DFT results

compound  symmetry  case  theory  remark  result  experiment
Cs2HfCl6  Fm-3m  -  DFT (r2SCAN)  -  calculated E$_{g}$^dir 4.68 eV  optical gap = 5.6 eV (powder, photoluminescence excitation maximum of the intrinsic 375 nm emission)
orthorhombic TlCuHfS$_{3}$  Cmcm  -  DFT (r2SCAN)  -  calculated density 7.00 g/cm^3; formation energy with respect to competing phases -66 meV atom⁻¹; cohesive energy E$_{c}$ 4.70 eV atom⁻¹  -
1T-PtSe$_{2}$  -  -  PBE+D3(BJ)  -  volume per atom 20 Å3/atom  volume = 20.18 Å³/atom (diffraction)
rhombohedral ordered In$_{0.25}$Al$_{0.75}$As  R3m  -  GFN1-xTB (tight binding)  -  volume per atom 23 Å3/atom  -
rhombohedral MgCdGe$_{2}$O$_{6}$  R3  -  PET-OMAD-S (machine-learned potential)  -  volume per atom 11 Å3/atom  -
orthorhombic Mn$_{2}$FeCl$_{6}$  Pnnm  -  r2SCAN+U  -  total magnetic moment per atom 0.0 μB/atom  -
hexagonal BN  P$\bar{6}$m2  external pressure of 6 GPa  rev-vdW-DF2  -  length of lattice vector a 2.500 angstrom; cell parameter along the c axis 5.904 angstrom; calculated density 2.579 g/cm^3; average nearest-neighbour interatomic distance 1.443 angstrom; shortest bond length from N to its first coordination sphere 1.443 angstrom; longest center-to-vertex distance in the N coordination polyhedron 1.443 angstrom  BN (phase not stated) at ambient pressure: density = 2.2 g/cm³ (293 K); BN (α, hexagonal, P-6m2) at ambient pressure: a = 2.504, c = 6.661 Å
tetragonal Pd$_{4}$Zn$_{3}$Al  P4/mmm  -  DFT (r2SCAN)  -  shear modulus μ 50 GPa; Young's modulus (Y) 136 GPa  -
Tl2SrS2  R-3m  -  DFT (r2SCAN)  -  highest hole effective mass in any crystal direction 0.60 m₀; splitting between the top two valence bands at the VBM 1.35 eV; minimum CB to CB+1 separation ΔE$_{min}$ around the CBM 0.17 eV; smallest separation ΔE$_{min}$ to the next band for near-edge hole states 1.25 eV; mean intralayer effective mass of holes with the r²SCAN functional 0.60 m₀  -
cubic GaN doped with magnesium to a concentration of 10^15.2 cm⁻³ and annealed at 800 °C after growth at 800 °C, anion share 1 and a hydrogen pressure of 10^0 bar  -  -  VASP (PBEsol with hybrid band edges)  hydrogen from H2 or its compound with the anion, whichever gives it the lower chemical potential  acceptor binding energy 0.127 eV  -
monoclinic Li$_{3}$TaO$_{4}$  P2/c  NSP calculation  DFT (r2SCAN)  -  volume per atom 9 Å3/atom  Li3TaO4 (P2/c): volume = 9.40 Å³/atom (diffraction)
Mo4CrGeB2  I4/mcm  -  DFT (r2SCAN)  -  calculated density 8.88 g/cm^3; formation energy with respect to competing phases 4 meV atom⁻¹; cohesive energy E$_{c}$ 5.60 eV atom⁻¹; DOS(E$_{F}$) 0.57 per eV per atom  -